Within r2SCAN+U, GaZrMoO6 (#102) (remark: without LO-TO splitting) is found to have a maximum zone-center phonon frequency (no LO-TO splitting) of 818 cm^-1.

Within DFT (r2SCAN), Sr3AsBr3 (#221) (remark: without LO-TO splitting) is found to have a maximum zone-center phonon frequency (no LO-TO splitting) of 151 cm^-1.

Within DFT (r2SCAN), Pt5ZnAs (#123) (remark: without LO-TO splitting) is found to have a maximum zone-center phonon frequency (no LO-TO splitting) of 230 cm^-1.

Within PET-OMat-S (machine-learned potential), Mg2AuN (#166) (remark: without LO-TO splitting) is found to have a maximum zone-center phonon frequency (no LO-TO splitting) of 478 cm^-1.

MgZn5Se6 (#156) (in the MgZn5S6 lattice) was studied in DFT-PBEsol (remark: without LO-TO splitting), where its maximum zone-center phonon frequency (no LO-TO splitting) equals 401 cm^-1.

Ta2Ru2RhCo3 (C2/m) was studied in DFT-PBEsol (remark: without LO-TO splitting), where its maximum zone-center phonon frequency (no LO-TO splitting) equals 289 cm^-1.

Ba3CaSn2O6 (P-3m1) was studied in DFT (r2SCAN) (remark: has imaginary modes; without LO-TO splitting), where its maximum zone-center phonon frequency (no LO-TO splitting) equals 682 cm^-1.

Sr2Hf7O16 (#148) was studied in PBE0 (remark: without LO-TO splitting), where its maximum zone-center phonon frequency (no LO-TO splitting) equals 795 cm^-1.

Within DFT (r2SCAN), GaTiTaO6 (#102) (remark: has imaginary modes; without LO-TO splitting) is found to have a maximum zone-center phonon frequency (no LO-TO splitting) of 848 cm^-1.

BaCaBi2O4I2 (Amm2) (+2% biaxial strain in the (001) plane) was studied in DFT-PBEsol (remark: without LO-TO splitting), where its maximum zone-center phonon frequency (no LO-TO splitting) equals 504 cm^-1.

Within DFT (r2SCAN), CaTi2O5 (#55) (remark: without LO-TO splitting) is found to have a maximum zone-center phonon frequency (no LO-TO splitting) of 848 cm^-1.

Co4ZrTaSi4 (Cmmm) (+0.8% biaxial strain in the (001) plane) was studied in PET-MAD-S 1.6 (machine-learned potential) (remark: without LO-TO splitting), where its maximum zone-center phonon frequency (no LO-TO splitting) equals 537 cm^-1.

Within DFT (r2SCAN), GdCoSi (P4/nmm) (remark: without LO-TO splitting) is found to have a maximum zone-center phonon frequency (no LO-TO splitting) of 370 cm^-1.

Al8C3N4 (R-3m) was studied in DFT (r2SCAN) (remark: without LO-TO splitting), where its maximum zone-center phonon frequency (no LO-TO splitting) equals 864 cm^-1.

Ba2SrPbPt2O6 (#8) ((010) plane strained biaxially by -0.8%) was studied in hybrid DFT (HSE06) (remark: without LO-TO splitting), where its maximum zone-center phonon frequency (no LO-TO splitting) equals 595 cm^-1.

Within DFT (r2SCAN), LaCu3S3 (R-3) (remark: without LO-TO splitting) is found to have a maximum zone-center phonon frequency (no LO-TO splitting) of 318 cm^-1.

Hf4MgC2As (#187) was studied in PET-OMat-S (machine-learned potential) (remark: without LO-TO splitting), where its maximum zone-center phonon frequency (no LO-TO splitting) equals 558 cm^-1.

TiMo2Ru (#139) was studied in PET-MAD-S 1.6 (machine-learned potential) (remark: without LO-TO splitting), where its maximum zone-center phonon frequency (no LO-TO splitting) equals 280 cm^-1.

Experimentally, SrS (Fm-3m) has a zone-centre TO phonon of 185 cm⁻¹. rock salt strontium sulfide (#225) was studied in r2SCAN+rVV10 (remark: without LO-TO splitting), where its maximum zone-center phonon frequency (no LO-TO splitting) equals 191 cm^-1.

CaGeO3 perovskite (Pnma) (+1% uniaxial strain along [001]) was studied in DFT (r2SCAN) (remark: without LO-TO splitting), where its maximum zone-center phonon frequency (no LO-TO splitting) equals 790 cm^-1.

Within SevenNet-l3i5 (machine-learned potential), ordered NbW0.5Mo0.5 (#225) (remark: without LO-TO splitting) is found to have a maximum zone-center phonon frequency (no LO-TO splitting) of 167 cm^-1.

Measurements on NbS2 (R3m) find a highest zone-centre phonon of 450 cm⁻¹ (3-layer polytype, Raman spectroscopy). Within optB88-vdW, 3R-NbS2 (R3m) (remark: without LO-TO splitting) is found to have a maximum zone-center phonon frequency (no LO-TO splitting) of 376 cm^-1.

Within DFT-PBEsol, ordered Hg0.4Mg0.6S (#160) (remark: without LO-TO splitting) is found to have a maximum zone-center phonon frequency (no LO-TO splitting) of 379 cm^-1.

LaCuSe2 (#166) was studied in DFT (r2SCAN) (remark: without LO-TO splitting), where its maximum zone-center phonon frequency (no LO-TO splitting) equals 318 cm^-1.